Gd₅Fe₂B₆ [R-3m] by r²SCAN => nearest neighbours (B–B) 1.81 Å, nearest neighbours (Fe–B) 2.13 Å, nearest neighbours (Gd–B) 2.70 Å, nearest neighbours (Gd–Fe) 2.87 Å
MnFeSi₂O₆ [C2/c], for T = 300 K by r2SCAN+U => lattice thermal conductivity within one 100 nm grain (a) 2.6 W/(m K), lattice thermal conductivity within one 100 nm grain (b) 2.3 W/(m K), lattice thermal conductivity within one 100 nm grain (c) 5.6 W/(m K)
PbPu(AsO₄)₂ [C2/m] by r²SCAN => energy above hull 46 meV/atom, cohesive energy 4.77 eV/atom, density 6.28 g/cm³, formation energy with spin-orbit coupling -1.877 eV/atom
InAl₂GaSb₃As [Pm], (001)-plane biaxial strain: +2%, cell clamped out of plane by HSE06 => computed band gap 0.16 eV
Zr3Ni4 [I4/mmm] by BEEF-vdW => formation energy -0.33 eV/atom
SrAl₂C₂ [P-3m1] by r²SCAN => energy above hull 0.0 meV/atom, cohesive energy 5.07 eV/atom, density 3.89 g/cm³
CrVS₄ [P-6m2] by r2SCAN+rVV10 => bulk modulus 45 GPa
dolomite CaMg(CO₃)₂ [R-3] by LDA, Reuss's bound, as under hydrostatic pressure => bulk modulus 103 GPa [measured: bulk modulus = 94.8 GPa (Voigt-Reuss-Hill average of ultrasonic constants)]
Al2NP [P-4m2], -1.6% uniaxial strain along [100] by TASK (remark: doubtful: the average over energy may be far from the value at the Fermi level itself, and can even change the other way) => density of states within about 0.2 eV of the Fermi level 0.053 states/eV per atom
a-Zr₀.₈₇Sc₀.₁₃O₀.₇₉₃N₀.₇₆₂ by r2SCAN+rVV10 (remark: a learned potential made the glass) => density 5.29 g/cm³
CuGa₂AsS₂ [I-4m2] by PET-MAD-S 1.6 (machine-learned potential) (remark: without LO-TO splitting) => highest zone-center phonon 334 cm-1
Mn₅In₂Si [I4/mmm] by r²SCAN => formation energy -0.08 eV/atom